crystal, space group, system, theory, remark, result, experiment
zinc blende beryllium sulfide (BeS), -, -, DFT-PBEsol, -, coefficient of linear expansion at 300 K averaged over the three principal axes 5.773 ×10⁻⁶ K⁻¹; average Grüneisen parameter at 300 K 0.795; isobaric heat capacity at 300 K 36.18 J/(mol K); absolute entropy at 298.15 K 30.26 J/(mol K), "heat capacity 34 J/(mol K) (298 K), standard entropy 34 J/(mol K) (cubic)"
CaCu2Al2, I4/mmm, -, "a learned potential, harmonic, at constant volume, on a structure that the potential relaxed and DFT didn't", -, MLIP harmonic CV(298 K) 116.0 J/(mol K), -
CaIrIn4, Pmma, -, "PBEsol, quasi-harmonic to first order, at constant pressure, with the electrons' part, if any", -, isobaric heat capacity Cp at 300 K (PBEsol) 149.4 J/(mol K), -
TlAlSiTe4, I222, element: Tl, "PET-MAD, harmonic (on a structure that the potential relaxed and DFT didn't)", -, upper edge divided by lower edge of the lowest-frequency gap in the phonon spectrum computed with a machine-learning force field (1 without a gap) 1.06; zero-point energy from a machine-learned potential 26.4 meV per atom; harmonic lattice entropy at 298 K from ML force field phonons 318.5 J/(mol K); MLIP harmonic CV(298 K) 163.8 J/(mol K); Tl phonon band center (MLIP) 32 1/cm; single-axis rms vibrational amplitude of thallium at 298 K with a machine learning interatomic potential 0.232 angstrom, -
CsRbPdP2, Cmcm, element: Rb, "r2SCAN+rVV10, harmonic, at constant volume", -, harmonic heat capacity CV at 298 K (r2SCAN) 117.0 J/(mol K), -
In2GaPSb2, I-4m2, -, DFT-PBEsol, -, minimum optical phonon frequency ω_min at the Γ point (imaginary modes negative) 41.41 1/cm; coefficient of linear expansion at 300 K averaged over the three principal axes 5.571 ×10⁻⁶ K⁻¹; average Grüneisen parameter at 300 K 0.652; isobaric heat capacity at 300 K 142.20 J/(mol K); absolute entropy at 298.15 K 232.50 J/(mol K), -
Rh3Te4, C2/m, element: Te, "r2SCAN+rVV10, harmonic", -, "upper-to-lower edge frequency ratio of the lowest phonon band gap (r2SCAN, 1 if no gap) 1; zero-point energy (r2SCAN) 24.7 meV per atom; lattice vibrational entropy (r2SCAN, T = 298 K) 268.1 J/(mol K); tellurium phonon band centre ωav (r2SCAN) 129 1/cm; mean force constant of Te (r2SCAN) 141 N/m; 1D u_rms(Te) at 0 K (r2SCAN) 0.0348 angstrom", -
rock salt cesium fluoride (CsF), Fm-3m, -, DFT-PBE, -, coefficient of linear expansion at 300 K averaged over the three principal axes 43.45 ×10⁻⁶ K⁻¹; average Grüneisen parameter at 300 K 1.920; isobaric heat capacity at 300 K 52.52 J/(mol K); absolute entropy at 298.15 K 97.12 J/(mol K), "linear thermal expansion coefficient 31.7 10⁻⁶/K, Grüneisen parameter 1.49 (298.15 K, thermodynamic), heat capacity 51.09 J/(mol K) (298 K), standard entropy 92.8 J/(mol K) (298 K)"
SrAlSi, P-6m2, -, PBEsol with the coupling to phonons, -, γ 5.34 mJ/(mol K²), SrAlSi (phase not stated): Sommerfeld coefficient 5.4 mJ/(mol K²)
Rb2LiScSb2, P-4m2, temperature: 300, "PET-MAD, anharmonic (SCPH), at 300 K, on a structure that the potential relaxed and DFT didn't", -, MLIP-based SCPH volume V at T = 300 K 34.33 A^3/atom; SCPH vibrational entropy S_vib at 300 K (MLIP) 247.8 J/(mol K), -
ordered Mg0.75Zn0.25Se, I-42m, -, "a learned potential, harmonic, at constant volume, on a structure that the potential relaxed and DFT didn't", -, MLIP harmonic CV(298 K) 46.0 J/(mol K), -
Cs3BrCl2, P-3m1, -, DFT-PBEsol, -, coefficient of linear expansion at 300 K averaged over the three principal axes 51.00 ×10⁻⁶ K⁻¹; average Grüneisen parameter at 300 K 2.311; isobaric heat capacity at 300 K 163.62 J/(mol K); absolute entropy at 298.15 K 320.10 J/(mol K), -
ordered Cs0.75Rb0.25H, Pm-3m, -, DFT-PBEsol, doubtful, coefficient of linear expansion at 300 K averaged over the three principal axes 38.16 ×10⁻⁶ K⁻¹; average Grüneisen parameter at 300 K 1.089; isobaric heat capacity at 300 K 41.64 J/(mol K); absolute entropy at 298.15 K 71.06 J/(mol K), -
rock salt tantalum carbide (TaC), -, pressure: 2.5 GPa, PET-OMAD-S (machine-learned potential), -, coefficient of linear expansion at 300 K averaged over the three principal axes 6.280 ×10⁻⁶ K⁻¹; average Grüneisen parameter at 300 K 2.142; isobaric heat capacity at 300 K 37.00 J/(mol K); absolute entropy at 298.15 K 46.72 J/(mol K), "TaC (Fm-3m) at ambient pressure: standard entropy 10.11 cal/(mol K) (298 K); TaC (cubic, Fm-3m) at ambient pressure: heat capacity 36.6 J/(mol K); TaC (fcc, Fm-3m) at ambient pressure: linear thermal expansion coefficient 6.3 10⁻⁶/K"
TlGaSn2Se6, P1, element: Tl, "PET-MAD, harmonic, at constant volume, on a structure that the potential relaxed and DFT didn't", -, MLIP harmonic CV(298 K) 239 J/(mol K), -
KYS2, R-3m, -, DFT-PBEsol, -, minimum optical phonon frequency ω_min at the Γ point (imaginary modes negative) 106.7 1/cm; coefficient of linear expansion at 300 K averaged over the three principal axes 14.98 ×10⁻⁶ K⁻¹; linear thermal expansivity normal to the c-axis at 300 K 11.85 ×10⁻⁶ K⁻¹; αc at 300 K 21.25 ×10⁻⁶ K⁻¹; average Grüneisen parameter at 300 K 1.359; isobaric heat capacity at 300 K 95.08 J/(mol K), -
hexagonal close-packed ruthenium (Ru), -, -, DFT-PBEsol, -, coefficient of linear expansion at 300 K averaged over the three principal axes 5.835 ×10⁻⁶ K⁻¹; linear thermal expansivity normal to the c-axis at 300 K 5.433 ×10⁻⁶ K⁻¹; αc at 300 K 6.638 ×10⁻⁶ K⁻¹; average Grüneisen parameter at 300 K 2.089; isobaric heat capacity at 300 K 23.77 J/(mol K); absolute entropy at 298.15 K 27.44 J/(mol K), "linear thermal expansion coefficient 6.4 10⁻⁶/K (298 K), linear thermal expansion coefficient 6.7 10⁻⁶/K (hcp, in the basal plane, 300 K), linear thermal expansion coefficient 8.8 10⁻⁶/K (hexagonal, along c, 323 K), heat capacity 23.7 J/(mol K) (273 to 373 K, mean over the range), standard entropy 28.5 J/(mol K) (298.15 K, evaluated compilation)"
LaInBr4, I4_1/amd, -, "PBEsol, harmonic", -, "upper bound over lower bound of the lowest phononic bandgap from DFT-PBEsol (taken as 1 without a gap) 1; harmonic ZPVE at the GGA-PBEsol level 16.1 meV per atom; S_vib (298 K, PBEsol) 295.2 J/(mol K)", -
oldhamite (calcium sulfide) (CaS), -, -, DFT-PBEsol, -, coefficient of linear expansion at 300 K averaged over the three principal axes 13.43 ×10⁻⁶ K⁻¹; average Grüneisen parameter at 300 K 1.458; isobaric heat capacity at 300 K 46.80 J/(mol K); absolute entropy at 298.15 K 55.88 J/(mol K), "linear thermal expansion coefficient 14.7 10⁻⁶/K (273 to 1123 K), heat capacity 11.32 cal/(mol K) (295 K), standard entropy 56 J/(mol K) (cubic)"
CaMgZr2N4, R-3m, -, "PBEsol, harmonic, at constant volume", -, vibrational heat capacity at 298 K from PBEsol harmonic phonon calculations 156.0 J/(mol K), -
half-Heusler YNiBi, -, -, PET-OMAD-S (machine-learned potential), -, minimum optical phonon frequency ω_min at the Γ point (imaginary modes negative) 147.9 1/cm; coefficient of linear expansion at 300 K averaged over the three principal axes 12.39 ×10⁻⁶ K⁻¹; average Grüneisen parameter at 300 K 1.753; isobaric heat capacity at 300 K 73.41 J/(mol K); absolute entropy at 298.15 K 113.28 J/(mol K), -
NaLa3S4, Pm-3m, -, "PBEsol, quasi-harmonic to first order, at constant pressure, with the electrons' part, if any", -, isobaric heat capacity Cp at 300 K (PBEsol) 191.2 J/(mol K), -
Cs2TlIrBr6, Fm-3m, element: Cs, "r2SCAN, harmonic", -, "upper-to-lower edge frequency ratio of the lowest phonon band gap (r2SCAN, 1 if no gap) 1.09; zero-point energy (r2SCAN) 16.1 meV per atom; lattice vibrational entropy (r2SCAN, T = 298 K) 540 J/(mol K); cesium phonon band centre ωav (r2SCAN) 38 1/cm; mean force constant of Cs (r2SCAN) 12 N/m; 1D u_rms(Cs) at 0 K (r2SCAN) 0.0596 angstrom", -
ordered InP0.5Sb0.5, P-4m2, -, PET-OMAD-S (machine-learned potential), -, minimum optical phonon frequency ω_min at the Γ point (imaginary modes negative) 49.19 1/cm; coefficient of linear expansion at 300 K averaged over the three principal axes 6.644 ×10⁻⁶ K⁻¹; average Grüneisen parameter at 300 K 0.776; isobaric heat capacity at 300 K 47.28 J/(mol K); absolute entropy at 298.15 K 77.72 J/(mol K), -
ordered GaP0.5Sb0.5, P-4m2, -, DFT-PBEsol, -, minimum optical phonon frequency ω_min at the Γ point (imaginary modes negative) 67.96 1/cm; coefficient of linear expansion at 300 K averaged over the three principal axes 5.986 ×10⁻⁶ K⁻¹; linear thermal expansivity normal to the c-axis at 300 K 6.297 ×10⁻⁶ K⁻¹; αc at 300 K 5.363 ×10⁻⁶ K⁻¹; average Grüneisen parameter at 300 K 0.735; isobaric heat capacity at 300 K 46.18 J/(mol K), -
Al, Fm-3m, -, DFT-PBEsol, -, coefficient of linear expansion at 300 K averaged over the three principal axes 19.02 ×10⁻⁶ K⁻¹; average Grüneisen parameter at 300 K 2.008; isobaric heat capacity at 300 K 23.77 J/(mol K); absolute entropy at 298.15 K 26.75 J/(mol K), "linear thermal expansion coefficient 24 10⁻⁶/K (fcc), Grüneisen parameter 2.17 (298 K, from thermal expansion data), heat capacity 24.3 J/(mol K) (at STP), standard entropy 28.3 J/(mol K) (fcc, 298 K)"
Zr5Al2C3, R-3m, -, "PET-MAD, by thermodynamic integration", -, uMLIP-predicted melting point 2797 K; heat of fusion by a universal potential 474 kJ/mol; volume change on melting (universal potential) 2.4 %, -
ordered In0.25Ga0.25Al0.5P, P-42m, -, DFT-PBEsol, -, minimum optical phonon frequency ω_min at the Γ point (imaginary modes negative) 75.76 1/cm; coefficient of linear expansion at 300 K averaged over the three principal axes 3.441 ×10⁻⁶ K⁻¹; average Grüneisen parameter at 300 K 0.502; isobaric heat capacity at 300 K 43.00 J/(mol K); absolute entropy at 298.15 K 50.94 J/(mol K), -
HfMg2B6, R-3m, -, DFT-PBEsol, -, coefficient of linear expansion at 300 K averaged over the three principal axes 6.700 ×10⁻⁶ K⁻¹; average Grüneisen parameter at 300 K 1.322; isobaric heat capacity at 300 K 148.32 J/(mol K); absolute entropy at 298.15 K 115.20 J/(mol K), -
Ti5Ga3H, P6_3/mcm, -, "a learned potential, quasi-harmonic to first order, at constant pressure, on a structure that the potential relaxed and DFT didn't", -, Cp at 300 K (MLIP) 200.7 J/(mol K), -
NiAs-type PtSn, P6_3/mmc, pressure: 4 GPa, DFT-PBEsol, -, absolute entropy at 298.15 K 81.10 J/(mol K), -
Ta3HfC4, P4/mmm, -, PET-OMAD-S (machine-learned potential), -, minimum optical phonon frequency ω_min at the Γ point (imaginary modes negative) 95.74 1/cm; coefficient of linear expansion at 300 K averaged over the three principal axes 5.363 ×10⁻⁶ K⁻¹; linear thermal expansivity normal to the c-axis at 300 K 5.464 ×10⁻⁶ K⁻¹; αc at 300 K 5.161 ×10⁻⁶ K⁻¹; average Grüneisen parameter at 300 K 1.695; isobaric heat capacity at 300 K 148.80 J/(mol K), -